Computed values

Task: estimate the r2SCAN+rVV10 result for Ruddlesden–Popper Cs2SnI2Cl2 (I4/mmm) (remark: has imaginary modes; without LO-TO splitting).
Answer: highest zone-center phonon 114 cm⁻¹

Q: What does HISS give for pyrite-type tin(IV) oxide (Pa-3, #205) ([110], [001] shear strain component = +1.5%) (remark: without LO-TO splitting)?
A: The highest zone-center phonon is 704 cm⁻¹.
In experiments on unstrained SnO2 (rutile, P42/mnm), the highest zone-centre phonon is 776 cm⁻¹ (B2g Raman).

Task: estimate the r²SCAN result for SC16 gallium monoarsenide (remark: without LO-TO splitting).
Answer: highest zone-center phonon 255 cm⁻¹
Experiment gives GaAs (F-43m) a highest zone-centre phonon of 269 cm⁻¹ (far-infrared ellipsometry).

Q: What does r²SCAN give for InAlPAs (Pmc2_1, #26) (remark: without LO-TO splitting)?
A: The highest zone-center phonon is 401 cm⁻¹.

Q: What does PBEsol give for Sr3Ca3SnS8 (R-3m) (+1.5% uniaxial strain along [11-20]) (remark: without LO-TO splitting)?
A: The highest zone-center phonon is 266 cm⁻¹.

Q: What does r²SCAN give for Gd3SbO3 (C2/m, #12) (remark: without LO-TO splitting)?
A: The highest zone-center phonon is 522 cm⁻¹.

Q: What does r²SCAN give for La2Si4CN6 (Pnma, #62) (remark: has imaginary modes; without LO-TO splitting)?
A: The highest zone-center phonon is 1033 cm⁻¹.

Q: What does PBEsol give for Ag2CdSnS4 (Pm, #6) (+4.5% [100] uniaxial strain, lateral dimensions fixed) (remark: without LO-TO splitting)?
A: The highest zone-center phonon is 324 cm⁻¹.

Task: estimate the rev-vdW-DF2 result for SnGe3Se3Te (Pm, #6) (remark: without LO-TO splitting).
Answer: highest zone-center phonon 208 cm⁻¹

Q: What does PET-OMAD-S (machine-learned potential) give for Hg5S2Se3 (R3m) (on the lattice of Cd5S2Se3) (remark: without LO-TO splitting)?
A: The highest zone-center phonon is 276 cm⁻¹.

Task: estimate the HSE06 result for ZrTi3O8 (Pc, #7) (remark: without LO-TO splitting).
Answer: highest zone-center phonon 866 cm⁻¹

Q: What does BEEF-vdW give for 1T-niobium(IV) telluride (P-3m1, #164) (P = 1 GPa) (remark: without LO-TO splitting)?
A: The highest zone-center phonon is 256 cm⁻¹.
Experiment gives NbTe2 (monoclinic distorted 1T, C2/m) at ambient pressure a highest zone-centre phonon of 254.1 cm⁻¹ (Raman spectroscopy).